Task: estimate the r²SCAN+U result for VGa2MgO6 in P1.
Answer: magnesium electric field gradient (V_zz) 0.97 ×10²¹ V/m², magnesium electric field gradient (EFG) asymmetry parameter 0.53, magnitude of the Mg quadrupole coupling constant 4.65 MHz, max. NQR freq. (Mg) 1.33 MHz, vanadium electric field gradient (V_zz) 6.23 ×10²¹ V/m² and vanadium electric field gradient (EFG) asymmetry parameter 0.18

Q: What does r2SCAN meta-GGA give for In4Pd5Ti in P4/mmm?
A: The rigidity modulus is 40.5 GPa, the Young's modulus E is 111 GPa, the negative ratio of transverse to axial strain is 0.37, the crystal density is 10.1 g/cm3, the bulk modulus of elasticity is 138 GPa and the universal elastic anisotropy index is 1.2.

Task: estimate the r²SCAN+rVV10 result for C16H10N4O4PbS2 in P2/c.
Answer: first-neighbor distance r(Pb–O) 2.36 Å

Q: What does HSE06+SOC give for Ni3Ta2S8 in Pbam?
A: The intrinsic carrier concentration n_i at T = 600 K is 7.3e+15 cm^-3 and the intrinsic carrier concentration n_i at T = 900 K is 4.3e+17 cm^-3.

Task: estimate the r²SCAN shifted to the HSE06 gap result for MgSr3Si2O8 in P-3m1.
Answer: refractive index in the long-wavelength limit 1.72, high-frequency dielectric constant 2.97, refractive index at 589 nm 1.74, long-wavelength refractive-index anisotropy 0.034, birefringence at 589 nm 0.035 and Abbe number (ν_d) 63

Q: What does r²SCAN+rVV10 give for Cu(111)/Ga2O3(11−20) (corundum type) (remark: this method failed a lab check: a work of adhesion's change between two substrates)?
A: The work of separation is 1.33 J/m2, the adhesion work (no more than twice the surface energy of the metal) is 1.33 J/m2 and the Young–Dupré contact angle is 106 °.

Q: What does r²SCAN+rVV10 give for Rb2CuScCl6 in Fm-3m?
A: The average Bader volume per Rb atom is 26.8 Å³, the average Bader volume per Cu atom is 11.8 Å³, the average Bader volume per Sc atom is 9.6 Å³ and the average Bader volume per Cl atom is 28.6 Å³.

Q: What does DFT (PBEsol) give for WNb5 in C2/m (on the lattice of WMo5)?
A: The lowest optical-branch frequency at the BZ center (negative for an imaginary mode) is 154.1 cm⁻¹.

Task: estimate the r²SCAN+rVV10 result for melt-quenched amorphous SiON (33.9 at.% Si, 62.8 at.% O and 3.3 at.% N) (remark: a learned potential made the glass; the cells have voids).
Answer: volumetric mass density 2.29 g/cm3

Q: What does HSE06 hybrid DFT give for V2Zn3O8 in P4_332?
A: The calculated band gap is 4.3 eV.
Experiment gives V2Zn3O8 (Cmce) a band gap of 2.96 eV (powder, UV-vis absorption edge with integrating sphere).

Q: What does DFT (PBEsol) give for the (001) surface of Ba2AuO4 in I4/mmm (6.4 Å film)?
A: The E_surf is 0.5 J/m2.

Q: What does r2SCAN meta-GGA give for a crystalline OsZn electrode on a-Al2O3 (remark: a learned potential made the glass; this method failed its lab check)?
A: The effective work function (EWF) is 4.652 eV.

Task: estimate the r2SCAN meta-GGA result for Pd5CoAs in P4/mmm.
Answer: imaginary dielectric function ε_2 (interband only) at 0.5 eV 34, imaginary dielectric function ε_2 (interband only) at 0.75 eV 34, imaginary dielectric function ε_2 (interband only) at 1 eV 37, imaginary dielectric function ε_2 (interband only) at 1.25 eV 41, imaginary dielectric function ε_2 (interband only) at 1.5 eV 32 and imaginary dielectric function ε_2 (interband only) at 2 eV 25

Task: estimate the r2SCAN meta-GGA result for Mn substituting for Ir in La5Ir2O12 in C2/m (1 in 4).
Answer: a-axis lattice constant 12.88 Å, b lattice parameter 6.126 Å, lattice constant c 7.688 Å, average distance from the dopant site to its 6 nearest neighbors 1.918 Å and lattice volume change on a per-atom basis -0.952 %

Q: What does r2SCAN meta-GGA give for Ir2AlO6 in P321?
A: The d ln μ/d ln V of the magnetic moment μ is 2.06 and the bulk modulus of elasticity is 256 GPa.

Task: estimate the DFT (PBEsol) result for GaAuMn in P6_3/mmc.
Answer: ΔH_f -0.1 eV atom⁻¹

Q: What does r²SCAN+rVV10 give for Y6SbSe5 in C2/m?
A: The C44 is 66.6 GPa, the C55 is 67.0 GPa, the C66 is 43.2 GPa, the C15 is -32.4 GPa, the C25 is 32.6 GPa and the C35 is 0.1 GPa.

Q: What does r2SCAN meta-GGA give for ScTiCu4ZnAl in P4/mmm?
A: The C11 is 236 GPa, the C12 is 43.9 GPa, the C13 is 108 GPa, the C33 is 170 GPa, the C44 is 88.9 GPa and the C66 is 29.8 GPa.

Q: What does r2SCAN meta-GGA give for In5Ir2Sr in Immm?
A: The DOS(E_F) is 0.46 per eV per atom.

Q: What does HSE06 hybrid DFT give for the (110) surface of Mg2V3O8 in C2/m (ending in O over O and MgV, from the bulk band edges)?
A: The surface ionisation energy is 7.0 eV.

Q: What does Boltzmann equation in r²SCAN+rVV10 give for SbS2 in P2_1?
A: The ratio of coherence conductivity κ_c to total lattice thermal conductivity κ_L at room temperature (BTE with the r2SCAN functional) is 11.50 %, the lattice thermal conductivity anisotropy ratio κ_max/κ_min at room temperature (BTE, r2SCAN) is 1.88, the 300 K lattice thermal conductivity (LTC) in the lowest-κ direction from r2SCAN Boltzmann transport calculations is 0.99 W m⁻¹ K⁻¹, the average relative linewidth ⟨Γ/ω⟩ at room temperature from the r2SCAN phonon Boltzmann equation is 2.80 % and the r2SCAN BTE lattice thermal conductivity at room temperature, averaged over x, y and z is 1.33 W m⁻¹ K⁻¹.

Q: What does HSE06 hybrid DFT give for WCoY2O6 in R-3 (collinear AFM, moments changing sign from one (10-11) plane to the next) (remark: doubtful: the cells may differ in a second way, such as a distortion that only some of them made, so their differences needn't come from the stated change)?
A: The calculated band gap is 0.6 eV.

Q: What does r²SCAN0 give for kotoite-type Mg3B2O6?
A: The a-axis lattice constant is 4.472 Å, the b lattice parameter is 5.355 Å and the lattice constant c is 8.361 Å.
Measurements on it find a = 4.497, b = 5.398, c = 8.416 Å (diffraction, on the paper's own axes).

Q: What does r²SCAN+rVV10 give for melt-quenched amorphous Si0.198C0.744N0.058:H (14 at.% H, density 2.744 g/cm³) (remark: a learned potential made the glass; the glass is under strong stress)?
A: The harmonic c_V at 500 K is 1.18 J/g·K and the harmonic c_V at 600 K is 1.32 J/g·K.

Q: What does r2SCAN meta-GGA give for InZn2Rh4V in P4/mmm?
A: The unscreened Drude ħω_p is 3.01 eV, the minimum unscreened plasma energy over polarizations is 2.82 eV, the lowest plasmon energy ħω_pl is 13.18 eV, the solar absorptance α_s (opaque) is 42 %, the light transmittance τ_v of a 10 nm layer is 12 % and the hyperbolic bandwidth is 0.00 eV.

Q: What does r²SCAN+rVV10 and r²SCAN give for Hg2MgS3 in Imm2 (remark: signs depend on the cell's orientation)?
A: The piezoelectric stress constant (e15) is -0.59 C/m2, the piezoelectric stress constant (e24) is 0.55 C/m2, the piezoelectric stress constant (e31) is -0.58 C/m2, the piezoelectric stress constant (e32) is 0.52 C/m2 and the piezoelectric stress constant (e33) is 0.06 C/m2.

Q: What does r2SCAN meta-GGA give for Co8Y3LaP8 in P4/mmm?
A: The C11 is 302 GPa, the C12 is 63.4 GPa, the C13 is 95.3 GPa, the C33 is 189 GPa, the C44 is 108 GPa and the C66 is 100 GPa.

Q: What does r²SCAN+U give for CaCoP2O7 in P-1?
A: The C45 is 5.1 GPa, the C46 is 10.0 GPa and the C56 is -4.4 GPa.

Task: estimate the r2SCAN meta-GGA result for V2BiAcO8 in I-4m2.
Answer: mean net atomic charge of Bi from Bader analysis 2.14 e, mean net atomic charge of Ac from Bader analysis 2.38 e, mean net atomic charge of V from Bader analysis 2.26 e and mean net atomic charge of O from Bader analysis -1.13 e

Task: estimate the HSE06 hybrid DFT result for the (110) surface of Ti4RhPd in P4/mmm (8.6 Å film).
Answer: work function 4.1 eV

Q: What does MACE-MPA-0 (machine-learned potential) give for AgCuNi5Ir in Immm?
A: The ΔH_f is 0.2 eV atom⁻¹.

Task: estimate the r2SCAN meta-GGA result for AlEuB3O7 in Cmme.
Answer: magnitude of the Al quadrupole coupling constant 14.6 MHz and max. NQR freq. (Al) 4.24 MHz